C54-titanium disilicide by B3LYP => elastic constant C33 373 GPa, elastic constant C44 75.6 GPa, elastic constant C66 104 GPa
Ni2AgSn in P63/mmc by PBEsol => elastic constant C33 234.4 GPa, elastic constant C44 34.37 GPa, Poisson's ratio (Hill average) 0.359, longitudinal speed of sound in a polycrystal 4.568 km/s, transverse speed of sound in a polycrystal 2.142 km/s, elastic Debye temperature 292.0 K
TaRhCo in P6_3/mmc by r²SCAN => elastic constant C33 460.5 GPa, elastic constant C44 68.48 GPa, Poisson's ratio (Hill average) 0.336, longitudinal speed of sound in a polycrystal 5.371 km/s, transverse speed of sound in a polycrystal 2.671 km/s, elastic Debye temperature 373.4 K
Cr2MoFe in R-3m by PBEsol => elastic constant C33 417.5 GPa, elastic constant C44 106.0 GPa, largest spin moment on one atom 1.842 μB, Poisson's ratio (Hill average) 0.303, longitudinal speed of sound in a polycrystal 6.793 km/s, transverse speed of sound in a polycrystal 3.608 km/s
LiCrGe2O6 pyroxene by r2SCAN+rVV10 => elastic constant C33 183 GPa, elastic constant C44 63.4 GPa, elastic constant C66 72.3 GPa
ordered Pd2Ge0.5Si0.5 in P4mm by HSE06 => elastic constant C33 317.8 GPa, elastic constant C44 48.38 GPa, Poisson's ratio (Hill average) 0.362, longitudinal speed of sound in a polycrystal 4.924 km/s, transverse speed of sound in a polycrystal 2.290 km/s, elastic Debye temperature 311.8 K
BaCa4Cd in P4/mmm by PBEsol => elastic constant C33 24.19 GPa, elastic constant C44 14.16 GPa, Poisson's ratio (Hill average) 0.267, longitudinal speed of sound in a polycrystal 3.320 km/s, transverse speed of sound in a polycrystal 1.872 km/s, elastic Debye temperature 183.5 K
half-Heusler zirconium nickel stannide by r2SCAN+rVV10 => elastic constant C33 264 GPa, elastic constant C44 74.9 GPa, elastic constant C66 74.9 GPa
LuCu3P2 in P-3m1 by PBEsol => elastic constant C33 168.7 GPa, elastic constant C44 37.65 GPa, Poisson's ratio (Hill average) 0.391, longitudinal speed of sound in a polycrystal 4.521 km/s, transverse speed of sound in a polycrystal 1.912 km/s, elastic Debye temperature 266.9 K
ZnSe (zinc(II) selenide) by OFR2 => elastic constant C33 89.9 GPa, elastic constant C44 39.9 GPa, elastic constant C66 39.9 GPa; vs experiment: C44 44 GPa (cubic, 293 K)
Mn3Sn in P6_3/mmc by revPBE+D3 => elastic constant C33 256 GPa, elastic constant C44 41.0 GPa, elastic constant C66 77.8 GPa; vs experiment: C33 165.3 GPa (hexagonal kagome, antiferromagnetic, single crystal, 300 K, resonant ultrasound spectroscopy), C44 52 GPa (hexagonal kagome, antiferromagnetic, single crystal, 300 K, resonant ultrasound spectroscopy), C66 50.8 GPa (hexagonal kagome, antiferromagnetic, single crystal, 300 K, resonant ultrasound spectroscopy)
Nb8Re in I4/mmm by PBEsol => elastic constant C33 296.3 GPa, elastic constant C44 26.84 GPa, Poisson's ratio (Hill average) 0.409, longitudinal speed of sound in a polycrystal 5.017 km/s, transverse speed of sound in a polycrystal 1.970 km/s, elastic Debye temperature 258.1 K
WRh4 in I4/m by PBEsol => elastic constant C33 448.4 GPa, elastic constant C44 202.1 GPa, Poisson's ratio (Hill average) 0.283, longitudinal speed of sound in a polycrystal 6.013 km/s, transverse speed of sound in a polycrystal 3.308 km/s, elastic Debye temperature 456.9 K
Ca3Cu2Hg2P4 in P-3m1 by BEEF-vdW => elastic constant C33 77.40 GPa, elastic constant C44 24.12 GPa, Poisson's ratio (Hill average) 0.256, longitudinal speed of sound in a polycrystal 4.264 km/s, transverse speed of sound in a polycrystal 2.441 km/s, elastic Debye temperature 292.4 K
PtTl2F6 in P-3m1 by BEEF-vdW => elastic constant C33 22.81 GPa, elastic constant C44 4.46 GPa, Poisson's ratio (Hill average) 0.354, longitudinal speed of sound in a polycrystal 1.922 km/s, transverse speed of sound in a polycrystal 0.915 km/s, elastic Debye temperature 114.9 K
UO2 in Fm-3m by B3LYP => elastic constant C33 376 GPa, elastic constant C44 62.3 GPa, elastic constant C66 62.3 GPa; vs experiment: C44 59.7 GPa (experiment of Fritz)
BiAt3 in R-3 by vdW-DF2 => elastic constant C33 14.67 GPa, elastic constant C44 4.12 GPa, Poisson's ratio (Hill average) 0.285
ZnCr2O4 in Fd-3m by PBE => elastic constant C33 250 GPa, elastic constant C44 73.3 GPa, elastic constant C66 73.3 GPa
rock-salt barium sulphide by r2SCANh => elastic constant C33 98.6 GPa, elastic constant C44 19.5 GPa, elastic constant C66 19.5 GPa
rhombohedral BiFeO3 in R3c by r²SCAN => elastic constant C33 154 GPa, elastic constant C44 34.9 GPa, elastic constant C66 52.2 GPa; vs experiment: C44 40 GPa (by acoustic pump-probe spectroscopy, on a single crystal)
rutile SnO2 in P42/mnm by PBE+D3 => elastic constant C33 387 GPa, elastic constant C44 87.4 GPa, elastic constant C66 188 GPa; vs experiment: C33 449.6 GPa (cassiterite (rutile structure), 298 K), C44 103 GPa (single crystal, ultrasonic pulse superposition), C66 207.4 GPa (cassiterite (rutile structure), 298 K)
filled skutterudite CeOs4P12 by PBEsol => elastic constant C33 364 GPa, elastic constant C44 121 GPa, elastic constant C66 121 GPa
ZrTiAg in P4/nmm by HSE06 => elastic constant C33 141.9 GPa, elastic constant C44 65.97 GPa, Poisson's ratio (Hill average) 0.309, longitudinal speed of sound in a polycrystal 4.945 km/s, transverse speed of sound in a polycrystal 2.601 km/s, elastic Debye temperature 323.7 K
B2PSb in R3m by PBEsol => elastic constant C33 319.7 GPa, elastic constant C44 96.85 GPa, Poisson's ratio (Hill average) 0.172, Vickers hardness (empirical estimate) 16.32 GPa, longitudinal speed of sound in a polycrystal 7.439 km/s, transverse speed of sound in a polycrystal 4.681 km/s
Al2SiTe in I-42d by PBE0 => elastic constant C33 93.72 GPa, elastic constant C44 41.41 GPa, Poisson's ratio (Hill average) 0.264, longitudinal speed of sound in a polycrystal 5.591 km/s, transverse speed of sound in a polycrystal 3.168 km/s, elastic Debye temperature 352.7 K
ZrNbN in P4/nmm by PBEsol => elastic constant C33 399.1 GPa, elastic constant C44 96.58 GPa, Poisson's ratio (Hill average) 0.295, longitudinal speed of sound in a polycrystal 6.722 km/s, transverse speed of sound in a polycrystal 3.623 km/s, elastic Debye temperature 498.2 K
tetragonal zinc difluoride by r2SCANh => elastic constant C33 211 GPa, elastic constant C44 39.2 GPa, elastic constant C66 88.1 GPa; vs experiment: C33 192.2 GPa, C44 39.5 GPa, C66 80.7 GPa
CuInSiS4 in I-4 by optB88-vdW => elastic constant C33 64.71 GPa, elastic constant C44 28.29 GPa, Poisson's ratio (Hill average) 0.303, longitudinal speed of sound in a polycrystal 4.446 km/s, transverse speed of sound in a polycrystal 2.364 km/s, elastic Debye temperature 280.2 K
La2GeBr2 in R-3m by rVV10 => elastic constant C33 32.13 GPa, elastic constant C44 11.48 GPa, Poisson's ratio (Hill average) 0.272
trippkeite (copper(II) metaarsenite) by r²SCAN => elastic constant C33 162 GPa, elastic constant C66 24.4 GPa